Simulation summary

rVV10 predicts that bertrandite Be₄Si₂O₇(OH)₂ has a unit-cell edge length a of 8.761 Å, a lattice constant b of 15.286 Å and a lattice constant c of 4.609 Å. Measurements on it find a = 8.713, b = 15.268, c = 4.568 Å (diffraction, on the paper's own axes). r2SCAN gives hexagonal CePt₃Be₂ (P6/mmm) a Fermi-level density of states g(E_F) in the presence of SOC of 0.44 per eV per atom. MS2 predicts that tetragonal Ga₃NAs₂ (I4̄m2) (remark: doubtful: it includes the strain energy of another functional's geometry) has an E_form of -0.13 eV/atom. r2SCAN gives rhombohedral Li₂Ta₄O₁₁ (R3̄c) a one-dimensional r.m.s. amplitude of vibration of lithium atoms at 298 K of 0.160 Å, a one-dimensional r.m.s. amplitude of vibration of tantalum atoms at 298 K of 0.063 Å and a one-dimensional r.m.s. amplitude of vibration of oxygen atoms at 298 K of 0.082 Å. r2SCAN gives Fe3Al4Si (C2/c) a mean atomic volume of 13.0 A^3/atom. r2SCAN + spin-orbit coupling predicts that monoclinic KYAs₂O₇ (C2) has a spin splitting of the valence band of 5 meV and a spin splitting of the conduction band of 0.00 meV. G0W0 from r2SCAN (with r2SCAN's spin-orbit coupling added) predicts that rhombohedral HgZnSeS (R3m) has a computed direct bandgap E_g,dir (G0W0 with SOC) of 1.21 eV and a computed ΔE_g (direct minus fundamental, SOC-corrected G0W0) of 0.00 eV. r2SCAN gives orthorhombic TiO(SO₄)·H₂O (P2₁2₁2₁) a shear elastic modulus of 27.2 GPa, an elastic modulus (E) of 64.8 GPa, a ν of 0.19, a calculated density of 2.73 g/cc, a bulk modulus (K) of 32.8 GPa and a universal anisotropy of 0.94. As measured, it has a density of 2.71 g/cm³ (orthorhombic). r2SCAN gives monoclinic ZrTi₂Pd₄P₄ (Pm) a percentage of solar radiation absorbed by an opaque slab of 47 %, a T_vis of a 10 nm film of 23 %, a hyperbolic window width of 0.00 eV and an average interband ε₂ between 800 and 2500 nm of 30. r2SCAN+rVV10 predicts that rhombohedral Ba₂PtGe (R3m) has a shear elastic modulus of 6.6 GPa, an elastic modulus (E) of 17.8 GPa, a ν of 0.35, a calculated density of 5.90 g/cc, a bulk modulus (K) of 16.3 GPa and a universal anisotropy of 11. r2SCAN predicts that hexagonal CaPd₆Ga₄ (P6̄m2) has an E_form of -0.76 eV/atom. r2SCAN with HSE06 band edges predicts that the point defect As_Si in monoclinic CuSi₂P₃ (Cc) (4a site at x = 0.48, y = 0.08, z = 0.5, growth conditions giving the lowest defect formation energy) has a formation energy in the +1 charge state with the Fermi level at the valence band maximum of 0.60 eV, a formation energy in the 0 charge state with the Fermi level at the valence band maximum of 1.41 eV and a formation energy in the -1 charge state with the Fermi level at the valence band maximum of 2.53 eV.